DFT results

Q: What does DFT-r2SCAN give for GaMoO₃ (space group R-3)?
A: The cell volume per atom is 10 Å3/atom.

Q: What does DFT-PBEsol give for IrO2 (space group P42/mnm) (+1.2% biaxial strain in the (001) plane)?
A: The cell volume per atom is 11 Å3/atom.
Experiment gives unstrained IrO2 (P42/mnm) a volume of 10.68 Å³/atom (diffraction).

Q: What does DFT (LDA) give for β-WB?
A: The cell volume per atom is 10 Å3/atom.
Measurements on WB (I41/amd) find a volume of 10.27 Å³/atom (diffraction).

Task: estimate the DFT-PBE result for VFe5Si2 (space group P4/mmm).
Answer: cell volume per atom 11 Å3/atom

Task: estimate the r²SCAN+D4 result for AgBiSeS (space group Cc).
Answer: cell volume per atom 24 Å3/atom

Q: What does DFT-PBE give for Li (space group Im-3m)?
A: The cell volume per atom is 20 Å3/atom.
Experiment gives it a volume of 21.61 Å³/atom (293 K, diffraction).

Task: estimate the r²SCAN+rVV10 result for PbF₃ (space group R-3).
Answer: cell volume per atom 13 Å3/atom

Task: estimate the r²SCAN+rVV10 result for NaBaHI (space group P4/nmm).
Answer: cell volume per atom 34 Å3/atom

Task: estimate the r²SCAN+U result for Na2NiO3 (space group C2/m).
Answer: cell volume per atom 10 Å3/atom

Q: What does MACE-MPA-0 (machine-learned potential) give for cadmoselite (CdSe)?
A: The cell volume per atom is 30 Å3/atom.
As measured, it has a volume of 28.05 Å³/atom (diffraction).

Q: What does DFT-PBEsol give for Sc₃Zn₂CdGa₃O₁₂ (space group Cm) (-3% [010] uniaxial strain)?
A: The cell volume per atom is 11 Å3/atom.

Task: estimate the DFT-PBEsol result for Zr6RuPbSe (space group P-6).
Answer: cell volume per atom 20 Å3/atom

Q: What does CHGNet 0.3.0 (machine-learned potential) give for Ba₂LaTaO₆ (space group R-3)?
A: The cell volume per atom is 17 Å3/atom.

Task: estimate the DFT-r2SCAN result for A15 Ta₃Sn.
Answer: cell volume per atom 19 Å3/atom
Measurements on it find a volume of 18.36 Å³/atom (diffraction).

Task: estimate the DFT-r2SCAN result for HfMoN (space group P3m1).
Answer: cell volume per atom 14 Å3/atom

Q: What does CHGNet 0.3.0 (machine-learned potential) give for rhombohedral GeTe (+2% isotropic strain within the (11-20) plane) (remark: doubtful)?
A: The cell volume per atom is 27 Å3/atom.
In experiments on unstrained GeTe (Fm-3m), the volume is 27.27 Å³/atom (diffraction).